| Formula | Symmetry | System | measured | Theory | Result |
|---|---|---|---|---|---|
| CrB-type scandium monosilicide | - | - | a = 3.988, b = 9.882, c = 3.659 Å (powder, experimental cell quoted from ICSD 42946, on the paper's own axes) | DFT-LDA | unit-cell parameter a 3.909 angstrom; b 9.732 angstrom; c-axis lattice parameter 3.610 angstrom |
| L1₁-ordered PtCu | - | Cu-site Cr (Cr$_{Cu}$), 1-in-16 replacement | - | r²SCAN | unit-cell parameter a 2.730 angstrom; c-axis lattice parameter 12.72 angstrom; mean dopant–neighbour distance over the 12 closest atoms 2.705 angstrom; per-atom volume change ΔV/V$_0$ 0.549 % |
| WPt2Cu | P4/mmm | - | - | r²SCAN | unit-cell parameter a 2.784 angstrom; c-axis lattice parameter 7.443 angstrom; mass density 18.36 g/cc; average nearest-neighbour interatomic distance 2.692 angstrom |
| Y2Ir2O7 | Fd-3m | Sb substituting for Ir, 1 in 8 | - | r²SCAN | unit-cell parameter a 10.18 angstrom; mean dopant–neighbour distance over the 6 closest atoms 1.987 angstrom; per-atom volume change ΔV/V$_0$ 0.756 % |
| GaAl$_4$BP$_6$ | P1, #1 | Al-site Pb (Pb$_{Al}$) (site 2 of 4), 1-in-8 replacement | - | r²SCAN | unit-cell parameter a 3.767 angstrom; b 6.201 angstrom; c-axis lattice parameter 10.20 angstrom; mean dopant–neighbour distance over the 4 closest atoms 2.650 angstrom; per-atom volume change ΔV/V$_0$ 3.105 % |
| WFe$_3$Si$_2$ | P4/mmm, #123 | under an applied pressure of 6 GPa | - | r²SCAN | unit-cell parameter a 2.701 angstrom; c-axis lattice parameter 8.930 angstrom; mass density 10.39 g/cc; average nearest-neighbour interatomic distance 2.369 angstrom; minimum first-shell distance around W 2.612 angstrom; maximum first-shell bond length around tungsten 2.701 angstrom |
| tungsten monohydride (WH) | P6$_3$/mmc, #194 | under biaxial strain of -4.5% in the (0001) plane | - | r²SCAN | unit-cell parameter a 2.796 angstrom; c-axis lattice parameter 4.900 angstrom; mass density 18.50 g/cc; average nearest-neighbour interatomic distance 2.027 angstrom; minimum first-shell distance around W 2.027 angstrom; maximum first-shell bond length around tungsten 2.027 angstrom |
| NbNi$_3$ | Fmmm, #69 | - | - | r²SCAN | unit-cell parameter a 5.098 angstrom; b 5.100 angstrom; c-axis lattice parameter 7.417 angstrom; mass density 9.267 g/cc; average nearest-neighbour interatomic distance 2.549 angstrom; average distance between Nb and its 12 nearest neighbours 2.574 angstrom |
| Ti$_2$V$_2$C$_3$ | C2/m, #12 | - | - | r²SCAN | unit-cell parameter a 10.07 angstrom; b 3.025 angstrom; c-axis lattice parameter 5.121 angstrom; mass density 5.127 g/cc; average nearest-neighbour interatomic distance 2.038 angstrom; conventional unit cell angle β 104.0 degrees |
| TeAsCl | P6$_3$mc, #186 | +2.4% uniaxial deformation along [1-100] | - | HSE06+D3 | unit-cell parameter a 3.935 angstrom; c-axis lattice parameter 12.30 angstrom; mass density 4.864 g/cc; average nearest-neighbour interatomic distance 2.747 angstrom; minimum first-shell distance around Te 2.739 angstrom; maximum first-shell bond length around tellurium 2.761 angstrom |
| beta-manganese monoboride | - | - | a = 5.58, b = 2.98, c = 4.15 Å (room-temperature XRD, on the paper's own axes), density = 6.2 g/cm³ (288 K) | r²SCAN | unit-cell parameter a 5.487 angstrom; b 2.956 angstrom; c-axis lattice parameter 4.109 angstrom; mass density 6.552 g/cc; average nearest-neighbour interatomic distance 1.978 angstrom; minimum first-shell distance around B 1.798 angstrom |
| hexagonal close-packed argon | - | under an applied pressure of 4 GPa | Ar (solid, Fm-3m) at ambient pressure: density = 1710 kg/m³ (solid cryogen); Ar (β (hcp, Mg type), P63/mmc) at ambient pressure: a = 3.76, c = 6.141 Å | HSE06+D3 | unit-cell parameter a 3.378 angstrom; c-axis lattice parameter 5.515 angstrom; mass density 2.435 g/cc; average nearest-neighbour interatomic distance 3.377 angstrom; minimum first-shell distance around Ar 3.377 angstrom; maximum first-shell bond length around argon 3.378 angstrom |